Calculated properties

- Ca5In [P4/mmm]: DFT-r2SCAN plasma frequency 3.52 eV, rms Fermi velocity 5.11 ×10⁵ m/s, resistivity times mean free path 22.2 ×10⁻¹⁶ Ω m², lowest plasma frequency 3.44 eV, highest plasma frequency 3.56 eV, resistivity times mean free path along best axis 21.0 ×10⁻¹⁶ Ω m²
- YMg2Bi2 [P-3m1]: r2SCAN+rVV10 unscreened plasma energy of free electrons 3.64 eV, least unscreened plasma energy over polarisations 0.94 eV, lowest plasmon 12.39 eV, sunlight absorbed by an opaque piece 57 %, daylight through a 10 nm film 34 %, width of hyperbolic range 0.56 eV
- SbO(AsO4) [P212121], antisite Sb on the As sublattice: r2SCAN with HSE06 band edges emission width at 300 K (electron capture at charge +1) 0.66 eV
- 2H-tantalum diselenide [P63/mmc]: r2SCAN+rVV10 bulk over shear modulus 1.56, longitudinal sound speed 3.19 km/s, transverse sound speed 1.88 km/s, mean sound speed 2.08 km/s, Debye temperature 220 K, minimum lattice thermal conductivity 0.49 W/(m K); vs expt.: Debye temperature 202 K (2H, calorimetric, specific heat)
- Ba6As3N [R-3]: r2SCAN+rVV10 shifted to the HSE06 gap refractive index at 589 nm (across c) 3.10, refractive index at 589 nm (along c) 3.08
- InGeO3 [P-31m], F replacing O: DFT-HSE06 (remark: further charges may be stable) transition level above valence band (+1/0) 2.69 eV, transition level below conduction band (+1/0) 0.05 eV
- Pb2Sn3HgS6 [Cm]: DFT-PBEsol (remark: doubtful: the gap is so narrow that the bands may be crossed or inverted) calculated smallest direct gap 0.225 eV
- MgS (magnesium sulfide) [R3m]: DFT-r2SCAN refractive indices for light polarised (across c) 1.937, refractive indices for light polarised (along c) 1.944; vs expt.: MgS (halite type, Fm-3m): refractive index 2.272 (at 589 nm)
- Zr2VN2 [C2/m]: DFT-r2SCAN (remark: metallic, and in good metals electrons carry most of the heat) bulk over shear modulus 1.60, longitudinal sound speed 7.65 km/s, transverse sound speed 4.47 km/s, mean sound speed 4.96 km/s, Debye temperature 629 K, minimum lattice thermal conductivity 1.7 W/(m K)
- BaCu2O2(001) (I41/amd)/KMnF3(100) (Pm-3m) heterostructure: r2SCAN+rVV10 with HSE06 band edges valence offset (film less substrate) 0.954 eV, conduction offset (film less substrate) -1.54 eV
- Mn(SO2)2(AsF6)2 [Fdd2]: r2SCAN+U net magnetic moment 0.00 μB/atom
- NbNi2Zn2 [Cmmm]: DFT-r2SCAN resistivity times mean free path along worst axis 12.7 ×10⁻¹⁶ Ω m²
- HfAuZn2 [Cmcm]: DFT-r2SCAN unscreened plasma energy of free electrons 4.15 eV, least unscreened plasma energy over polarisations 3.28 eV, lowest plasmon 13.85 eV, sunlight absorbed by an opaque piece 42 %, daylight through a 10 nm film 22 %, width of hyperbolic range 0.00 eV
- La6YS8 [Fm-3m]: r2SCAN+rVV10 field gradient Vzz (La) 2.84 ×10²¹ V/m², field gradient's asymmetry (La) 0.55, quadrupole coupling size (La) 14.1 MHz, highest NQR line (La) 2.94 MHz, field gradient Vzz (Y) 0.00 ×10²¹ V/m²
- Mg2RhBiO6 [R3], Pt substituting for Rh, 1 in 4: r2SCAN-L calculated widest gap near the Fermi level 0.860 eV, calculated gap between filled and empty levels 0.000 eV
- BaAgScSe3 [P21/m], K replacing Ba: DFT-HSE06 transition level above valence band (0/-1) 0.03 eV, transition level below conduction band (0/-1) 1.39 eV
- BaPbHgO2Br2 [Cm]: r2SCAN+rVV10 shifted to the HSE06 gap onset of direct absorption at 1 per μm 3.88 eV, calculated onset above band gap 0.02 eV, onset of direct absorption at 10 per μm 4.37 eV, direct absorption at 589 nm 0.00 per μm, efficiency of an ideal solar cell 0.5 μm thick by direct absorption 0.1 %
- Fe4AlGeO8 [P21]: DFT-r2SCAN density 5.20 g/cm³, cohesive energy 5.35 eV/atom
- ScVO4 (scandium vanadate) [P2/c]: DFT-PBEsol (remark: doubtful: two programs disagree under PBEsol) static dielectric constant 42.5
- Li2SnSe3 [Cc], hole self-trapping: r2SCAN+rVV10 trapping energy 0.15 eV, level above valence band 1.05 eV, distortion energy 0.90 eV, hopping barrier 0.11 eV
- La5PdSn2 [Pbam]: DFT-r2SCAN nearest neighbours (La–Pd) 2.96 Å, nearest neighbours (La–Sn) 3.32 Å
- Rb2AuBr3Cl [Amm2]: r2SCAN+rVV10 volume 34.8 Å³/atom
- HfBe [Cmcm]: DFT-r2SCAN plasma frequency 4.62 eV, rms Fermi velocity 3.90 ×10⁵ m/s, resistivity times mean free path 9.91 ×10⁻¹⁶ Ω m², lowest plasma frequency 3.54 eV, highest plasma frequency 5.57 eV, resistivity times mean free path along best axis 7.21 ×10⁻¹⁶ Ω m²
- crystalline Rh3Hf on top of a-ZrO2, interfacial oxygen 2 nm⁻²: DFT-r2SCAN (remark: a learned potential made the glass) work function of the parted electrode 4.719 eV, unrelaxed work of separation 3.755 J/m²